| Crystal | Space group | Functional | Remark | Result | measured |
|---|---|---|---|---|---|
| α-cristobalite SiO2 | P41212 | r2SCAN, harmonic | - | band-edge frequency ratio f_upper/f_lower of the first phononic bandgap calculated with r2SCAN (1 if no gap exists) 1.02; zero-point energy (r2SCAN) 105.2 meV per atom; DFT (r2SCAN) vibrational entropy at T = 298 K 43.2 J/(mol K) | standard entropy = 10.19 cal/(mol K) (α-cristobalite, 298 K) |
| half-Heusler TiNiSn | - | PBEsol | - | lowest optical phonon frequency at Γ (imaginary shown as negative) 225.7 cm^-1; directionally averaged linear coefficient of thermal expansion (CTE) at 300 K 8.448 ppm/K; Grüneisen parameter at 300 K 1.548; C_p at 300 K 69.81 J/(mol K); S(298.15 K) 86.40 J/(mol K) | linear thermal expansion coefficient = 10.3 10⁻⁶/K (cubic half-Heusler, 295 K, temperature-dependent powder X-ray diffraction) |
| Ti4FeAl5 | P4/mmm | PBEsol+DMFT | - | electronic specific heat coefficient 27.03 mJ/(mol K²) | - |
| Ca3Ag4Al7 | C2/m | r2SCAN | - | E_hull 35 meV per atom; cohesive energy per atom 3.35 eV/atom; DOS at E_F 0.36 per eV per atom; unenhanced Sommerfeld coefficient γ 11.9 mJ/(mol K²); ρ_calc 4.39 g/cm³ | - |
| Sr2Au3Sn | Pmm2 | r2SCAN | - | E_hull 36 meV per atom; cohesive energy per atom 3.62 eV/atom; DOS at E_F 0.33 per eV per atom; unenhanced Sommerfeld coefficient γ 4.74 mJ/(mol K²); ρ_calc 9.32 g/cm³; SOC-corrected formation energy -0.767 eV/atom | - |
| CoPtAl5 | Cm | PBEsol+DMFT | - | electronic specific heat coefficient 7.273 mJ/(mol K²) | - |
| PrPS4 | I4_1/acd | r2SCAN | - | isochoric heat capacity C_V at T = 50 K 35.4 J/(mol K); isochoric heat capacity C_V at T = 100 K 74.4 J/(mol K); isochoric heat capacity C_V at T = 200 K 112.2 J/(mol K); isochoric heat capacity C_V at T = 298 K 129.0 J/(mol K); isochoric heat capacity C_V at T = 600 K 143.4 J/(mol K); isochoric heat capacity C_V at T = 1000 K 147.6 J/(mol K) | - |
| TiCr2SiC4 | P3m1 | PBEsol+DMFT | - | electronic specific heat coefficient 7.992 mJ/(mol K²) | - |
| NiAuSn4 | P21/c | r2SCAN | - | E_hull 89 meV per atom; cohesive energy per atom 3.56 eV/atom; DOS at E_F 0.38 per eV per atom; unenhanced Sommerfeld coefficient γ 5.34 mJ/(mol K²); ρ_calc 8.70 g/cm³; SOC-corrected formation energy -0.042 eV/atom | - |
| Ba2LaAg3O6 | P4/mmm | r2SCAN | - | E_hull 81 meV per atom; cohesive energy per atom 4.60 eV/atom; DOS at E_F 0.12 per eV per atom; unenhanced Sommerfeld coefficient γ 3.2 mJ/(mol K²); ρ_calc 6.54 g/cm³ | - |
| SrYRh4 | F-43m | r2SCAN | - | E_hull 12 meV per atom; cohesive energy per atom 5.13 eV/atom; DOS at E_F 0.69 per eV per atom; unenhanced Sommerfeld coefficient γ 9.72 mJ/(mol K²); ρ_calc 8.95 g/cm³ | - |
| melt-quenched amorphous Sn18.7Si9.4Zn7.9O64 | - | r2SCAN+rVV10 | a learned potential made the glass | vibrational entropy S_vib at 300 K 2.27 k_B per atom; vibrational zero-point energy 76.8 meV per atom | - |
| PuCuZnP2 | P3m1 | r2SCAN | - | E_hull 0.0 meV per atom; cohesive energy per atom 3.87 eV/atom; DOS at E_F 0.09 per eV per atom; unenhanced Sommerfeld coefficient γ 1.05 mJ/(mol K²); ρ_calc 7.97 g/cm³; SOC-corrected formation energy -0.785 eV/atom | - |
| V2OF5 | P1 | r2SCAN+U | - | vibrational entropy at 100 K 37.6 J/(mol K); vibrational entropy at 200 K 106.4 J/(mol K); vibrational entropy at 298 K 164.8 J/(mol K); vibrational entropy at 600 K 288.0 J/(mol K); vibrational entropy at 1000 K 385.6 J/(mol K) | - |
| LaNi2Si | R-3m | PBEsol+DMFT | - | electronic specific heat coefficient 7.696 mJ/(mol K²) | - |
| Rb4(O2)3 | P1 | r2SCAN | - | E_hull 0.0 meV per atom; cohesive energy per atom 3.02 eV/atom; DOS at E_F 0.63 per eV per atom; unenhanced Sommerfeld coefficient γ 15.0 mJ/(mol K²); ρ_calc 3.72 g/cm³ | Rb4(O2)3 (I-43d): density = 3.53 g/cm³ (273 K) |
| NbAuGa | P-6m2 | PBEsol+DMFT | - | electronic specific heat coefficient 5.142 mJ/(mol K²) | - |
| KBe2(BO3)F2 | R-3c | r2SCAN | - | vibrational entropy at 50 K 13.5 J/(mol K); vibrational entropy at 100 K 44.1 J/(mol K); vibrational entropy at 200 K 101.7 J/(mol K); vibrational entropy at 298 K 151.2 J/(mol K); vibrational entropy at 600 K 266.4 J/(mol K); vibrational entropy at 1000 K 369.0 J/(mol K) | - |
| ErZnGa | P6_3/mmc | r2SCAN | - | E_hull 33 meV per atom; DOS at E_F 0.37 per eV per atom; unenhanced Sommerfeld coefficient γ 2.64 mJ/(mol K²); ρ_calc 8.64 g/cm³ | - |
| Sc6MgRh5 | Immm | r2SCAN | - | E_hull 29 meV per atom; cohesive energy per atom 5.30 eV/atom; DOS at E_F 0.44 per eV per atom; unenhanced Sommerfeld coefficient γ 12.5 mJ/(mol K²); ρ_calc 6.49 g/cm³ | - |
| La2Ni3AgSn4 | P-4m2 | r2SCAN | - | E_hull 34 meV per atom; cohesive energy per atom 4.32 eV/atom; DOS at E_F 0.50 per eV per atom; unenhanced Sommerfeld coefficient γ 11.8 mJ/(mol K²); ρ_calc 8.11 g/cm³; SOC-corrected formation energy -0.544 eV/atom | - |
| Zr2MoGa | P4/mmm | r2SCAN | - | E_hull 93 meV per atom; cohesive energy per atom 5.31 eV/atom; DOS at E_F 0.52 per eV per atom; unenhanced Sommerfeld coefficient γ 4.96 mJ/(mol K²); ρ_calc 7.77 g/cm³ | - |
| Ca3IrO6 | P2_1/c | r2SCAN | - | isochoric heat capacity C_V at T = 50 K 29 J/(mol K); isochoric heat capacity C_V at T = 100 K 83 J/(mol K); isochoric heat capacity C_V at T = 200 K 159 J/(mol K); isochoric heat capacity C_V at T = 298 K 197 J/(mol K); isochoric heat capacity C_V at T = 600 K 233 J/(mol K); isochoric heat capacity C_V at T = 1000 K 243 J/(mol K) | - |
| SrMnGeO5 | C2/c | PET-OMat, harmonic, on a structure that the potential relaxed and DFT didn't | - | upper-to-lower edge frequency ratio of the lowest phonon band gap (machine-learning potential, 1 if no gap) 1; zero-point vibrational energy (ZPVE) from a machine-learning interatomic potential 66.2 meV per atom; vibrational entropy at 298 K from a machine-learning potential 154.4 J/(mol K) | - |
| Y2RhIr3Ge4 | P-4m2 | r2SCAN | - | E_hull 11 meV per atom; cohesive energy per atom 5.92 eV/atom; DOS at E_F 0.47 per eV per atom; unenhanced Sommerfeld coefficient γ 11.0 mJ/(mol K²); ρ_calc 10.77 g/cm³; SOC-corrected formation energy -0.856 eV/atom | - |
| LaSc2Se4 | Cmcm | r2SCAN | - | E_hull 8 meV per atom; cohesive energy per atom 5.25 eV/atom; DOS at E_F 0.38 per eV per atom; unenhanced Sommerfeld coefficient γ 6.30 mJ/(mol K²); ρ_calc 5.32 g/cm³ | - |
| Co4Pd4PtRu4 | I4/m | PBEsol+DMFT | - | electronic specific heat coefficient 120.28 mJ/(mol K²) | - |
| TaMoSiC3 | Cm | PBEsol+DMFT | - | electronic specific heat coefficient 7.656 mJ/(mol K²) | - |
| Ta2TiSiC4 | P3m1 | PBEsol+DMFT | - | electronic specific heat coefficient 12.528 mJ/(mol K²) | - |
| NbV2Al | Fm-3m | r2SCAN | - | isochoric heat capacity C_V at T = 50 K 11.2 J/(mol K); isochoric heat capacity C_V at T = 100 K 44.4 J/(mol K); isochoric heat capacity C_V at T = 200 K 78.8 J/(mol K); isochoric heat capacity C_V at T = 298 K 89.2 J/(mol K); isochoric heat capacity C_V at T = 600 K 97.2 J/(mol K); isochoric heat capacity C_V at T = 1000 K 98.8 J/(mol K) | - |
| Rh3PtZn4 | P4/mmm | r2SCAN | - | E_hull 15 meV per atom; cohesive energy per atom 3.98 eV/atom; DOS at E_F 0.35 per eV per atom; unenhanced Sommerfeld coefficient γ 6.64 mJ/(mol K²); ρ_calc 11.79 g/cm³; SOC-corrected formation energy -0.488 eV/atom | - |
| Co6Ga5Ge | Cmmm | r2SCAN | - | E_hull 24 meV per atom; cohesive energy per atom 4.02 eV/atom; DOS at E_F 0.26 per eV per atom; unenhanced Sommerfeld coefficient γ 7.4 mJ/(mol K²); ρ_calc 9.17 g/cm³ | - |